{"formula": "TaCuS2", "sg": "P6_3mc", "xc": "r²SCAN", "D(E_F) with spin-orbit interaction [per eV per atom]": 0.02, "cohesive energy per atom with spin-orbit coupling (SOC) [eV atom⁻¹]": 5.22}
{"formula": "Cd2HgO3", "sg": "R-3m", "case": "interstitial H atom (H(i))", "xc": "HSE06", "transition level ε(+/0) measured from the VBM [eV]": 1.30, "transition level ε(+/0) measured down from the CBM [eV]": 0.02}
{"formula": "Au6AlGe2", "sg": "C2/m", "xc": "r²SCAN", "maximum ρλ over the transport axes [×10⁻¹⁶ Ω m²]": 15.1}
{"formula": "AlPS4", "sg": "P-42c", "case": "T/K = 300", "xc": "r2SCAN+rVV10", "lattice thermal conductivity along the a axis within a single 100 nm grain [W/(m K)]": 5.7, "single-grain lattice thermal conductivity κ_l (b axis, 100 nm grain) [W/(m K)]": 5.7, "c-axis lattice thermal conductivity of a single 100 nm grain [W/(m K)]": 0.61}
{"formula": "Cu3ZnFe4O12", "sg": "Im-3", "xc": "r2SCAN+U", "magnitude of C_Q(Zn) [MHz]": 3.57, "Zn NQR frequency ν_NQR (highest line) [MHz]": 1.07, "iron electric field gradient (V_zz) [×10²¹ V/m²]": -3.01, "asymmetry parameter of the electric field gradient at Fe": 0.61, "oxygen electric field gradient (V_zz) [×10²¹ V/m²]": -9.88, "asymmetry parameter of the electric field gradient at O": 0.36}
{"formula": "Mo/BeTe(001) Schottky contact", "xc": "r²SCAN", "interfacial energy [J m-2]": 1.80}
{"formula": "Cu2AgF6", "sg": "P2_1/c", "xc": "r2SCAN+U", "mean Bader atomic volume of silver [Å³]": 15.2, "mean Bader atomic volume of copper [Å³]": 9.4, "mean Bader atomic volume of fluorine [Å³]": 13.2}
{"formula": "AgCoS2O8", "sg": "P-1", "xc": "r2SCAN+U shifted to the HSE06 gap", "refractive index n at 46° from [010] (λ = 589 nm)": 2.14, "refractive index n at 49° from [010] (λ = 589 nm)": 2.36, "refractive index at 26° from [001] at a wavelength of 589 nm": 2.60}
{"formula": "TiZrPb2O6", "sg": "P4mm", "xc": "DD-r2SCANH with spin-orbit coupling", "lowest direct band-to-band transition energy minus band gap in DD-r2SCANH [eV]": 0.47}
{"formula": "YBi2O4Cl", "sg": "P4/mmm", "experimental value": "band gap 2.5 eV (powder, diffuse reflectance)", "xc": "HSE06", "calculated E_g [eV]": 2.43}
{"formula": "Ga2ZnGeN4", "sg": "I-42m", "case": "C substituting for N (C(N))", "xc": "DD-RSH-CAM", "transition level ε(+/0) measured from the VBM [eV]": 0.14, "transition level ε(+/0) measured down from the CBM [eV]": 3.29, "transition level ε(0/-) measured from the VBM [eV]": 1.69, "transition level ε(0/-) measured down from the CBM [eV]": 1.74}
{"formula": "Mn5Nb2Ti3", "sg": "P4/mmm", "xc": "r²SCAN", "D_calc [g/cm³]": 7.22, "cohesion energy [eV atom⁻¹]": 4.37, "D(E_F) [per eV per atom]": 0.63}
{"formula": "Ga9Zr2Sc", "sg": "P4/mmm", "xc": "r²SCAN", "volume [Å³/atom]": 17.0}
{"formula": "TaSe2", "sg": "P63mc", "xc": "r2SCAN+rVV10", "relaxation strain of the exfoliated layer [%]": 0.2, "bulk interlayer spacing [angstrom]": 6.38, "minimum interlayer atom–atom distance [angstrom]": 3.70}
{"formula": "V33Cr3B16As6", "sg": "I4", "xc": "r²SCAN", "modulus of rigidity [GPa]": 187.3, "Young's modulus E [GPa]": 448}
{"formula": "InPdRuLi", "sg": "F-43m", "xc": "HSE06", "lowest zone-center optical phonon frequency (negative if imaginary) [cm⁻¹]": 159.9}
{"formula": "SrMg2P2", "sg": "P-3m1", "case": "(11-20) surface, 8.6 Å film", "xc": "GGA-PBEsol", "surface ionisation energy [eV]": 4.31}
{"formula": "β-WB", "case": "uniaxial strain ∥ [010]: -2.4%", "experimental value": "unstrained WB (I41/amd): volume 10.27 Å³/atom (diffraction)", "xc": "r2SCAN-L", "volume [Å³/atom]": 10.4}
{"formula": "NbScO4", "sg": "Pnc2", "case": "Sc on the Nb site (Sc(Nb))", "xc": "HSE06", "transition level ε(+/0) measured from the VBM [eV]": 0.88, "transition level ε(+/0) measured down from the CBM [eV]": 4.04, "transition level ε(0/-) measured from the VBM [eV]": 1.16, "transition level ε(0/-) measured down from the CBM [eV]": 3.75, "transition level ε(-/2-) measured from the VBM [eV]": 1.36, "transition level ε(-/2-) measured down from the CBM [eV]": 3.56}
{"formula": "ZnK4Sb2", "sg": "R-3m", "case": "(10-10)-plane biaxial strain: -1%", "xc": "GGA-PBEsol", "lowest zone-center optical phonon frequency (negative if imaginary) [cm⁻¹]": 23.73}
{"formula": "sodium-silicon-oxygen glass (22.2 at.% Na, 22.2 at.% Si and 55.6 at.% O)", "case": "Ti substituting for Si (Ti(Si)), site-to-site average", "xc": "HSE06", "remark": "this method failed its lab check; a learned potential made the glass; HSE06 spreads holes too much in silica; the carrier often lies away from the defect", "transition level ε(+/0) measured from the VBM [eV]": 0.36, "transition level ε(+/0) measured down from the CBM [eV]": 4.86}
{"formula": "Mo3SSe4Te", "sg": "Cm", "case": "(100) in-plane biaxial strain of -3.6%, no out-of-plane cell relaxation", "xc": "r2SCAN+D3(BJ)", "lowest zone-center optical phonon frequency (negative if imaginary) [cm⁻¹]": 92.54}
{"formula": "KPbPu2Br8", "sg": "P2/m", "xc": "r2SCAN+rVV10", "nearest-neighbour Pu–Br distance [angstrom]": 2.91, "nearest-neighbour Pb–Br distance [angstrom]": 2.99, "nearest-neighbour K–Br distance [angstrom]": 3.16}
{"formula": "IrAgCuBr6", "sg": "R3", "case": "(0001) in-plane biaxial strain of +2.4%, no out-of-plane cell relaxation", "xc": "HSE06+D3(BJ)", "calculated E_g [eV]": 0.00}
{"formula": "Sn2Al3ZnCa3", "sg": "P-62m", "xc": "TM", "calculated E_g [eV]": 0.00}
{"formula": "CdCaPH", "sg": "P6_3mc", "xc": "r²SCAN", "calculated E_g [eV]": 1.47}
{"formula": "BiO4I", "sg": "Pca2_1", "xc": "r2SCAN+rVV10", "remark": "without LO-TO splitting", "top zone-centre optical mode [cm⁻¹]": 779}
{"formula": "Nb6AgS8", "sg": "P-6", "xc": "GGA-PBEsol", "D_calc [g/cm³]": 5.92, "D(E_F) [per eV per atom]": 0.43}
{"formula": "Al2BiLaO6", "sg": "P-3m1", "xc": "r²SCAN", "remark": "doubtful: it includes the strain energy of another functional's geometry", "E_form [eV atom⁻¹]": -2.74}
{"formula": "PbCaAg2Br6", "sg": "R3", "xc": "vdW-DF", "lowest zone-center optical phonon frequency (negative if imaginary) [cm⁻¹]": 30.38}
{"formula": "Zn0.51Ga0.3Si0.19O1.34 glass", "xc": "r2SCAN with HSE06's shift", "remark": "a learned potential made the glass", "refractive index at a wavelength of 633 nm": 1.834}
{"formula": "SnAu8Ca2", "sg": "C2/m", "xc": "r²SCAN", "N(E_F) [per eV per atom]": 0.32}